ordered NiGe0.5Si0.5 (#11) was studied in r²SCAN, where its phonon-limited resistivity at 300 K equals 10.0 μΩ cm.
Within r²SCAN, Ni3Sn-type LaAl3 is found to have a phonon-limited resistivity at 300 K of 25.0 μΩ cm.
Within r²SCAN, Y2PS (R-3m) is found to have a phonon-limited resistivity at 300 K of 15.0 μΩ cm.
Within GGA-PBEsol, PtTiCuAl3 (#25) is found to have a phonon-limited resistivity at 300 K of 26.4 μΩ cm.
Within r²SCAN, Ta2CN (#38) is found to have a phonon-limited resistivity at 300 K of 46.0 μΩ cm.
Ni3Sn (#194) was studied in r²SCAN, where its phonon-limited resistivity at 300 K equals 11.6 μΩ cm. In the lab, it shows a resistivity of 6.5 μΩ cm (single crystal, 300 K, resistivity with current along c).
Ca2Ni3Cu (#166) was studied in r²SCAN, where its phonon-limited resistivity at 300 K equals 22.0 μΩ cm.
Within r²SCAN, BaCuGe2 (#166) (cell parameters taken from BaPdGe2) (remark: doubtful) is found to have a phonon-limited resistivity at 300 K of 117.3 μΩ cm.
ScAl3 (#166) was studied in GGA-PBEsol, where its phonon-limited resistivity at 300 K equals 15.7 μΩ cm.
Nb2W2CN3 (Pm) was studied in GGA-PBEsol, where its phonon-limited resistivity at 300 K equals 17.0 μΩ cm.
Within r²SCAN, Pr2InGe2 (#127) is found to have a phonon-limited resistivity at 300 K of 52.0 μΩ cm.
Within r²SCAN, Ti2WAl3 (#166) is found to have a phonon-limited resistivity at 300 K of 39.1 μΩ cm.